{"formula": "Mo(110) deposited on CaWO₄(112)", "xc": "r2SCAN+rVV10", "remark": "this method failed a lab check: a work of adhesion's change between two substrates", "work of separation [J/m²]": 1.24, "work of adhesion (at most twice the metal's surface energy) [J/m²]": 1.24, "contact angle [degrees]": 129}
{"formula": "zirconium(IV) oxide", "sg": "P4₂/nmc, no. 137", "case": "scandium on the zirconium site, at the defect's most favorable μ limit", "xc": "r2SCAN with HSE06 band edges", "formation energy with Fermi level in mid gap [eV]": 0.03}
{"formula": "calcium gold antimonide (Ca₃Au₂Sb₂)", "sg": "C2/m, no. 12", "xc": "r2SCAN+rVV10", "absorption of a small sphere in water (400 to 700 nm) [μm²/μm³]": 15, "absorption of a small sphere in water (700 to 1350 nm) [μm²/μm³]": 9.1}
{"formula": "ThAsSe", "sg": "P4/nmm, no. 129", "measured": "band gap 0 eV (metallic, no gap)", "xc": "HSE", "calculated band gap with spin-orbit coupling [eV]": 0.00}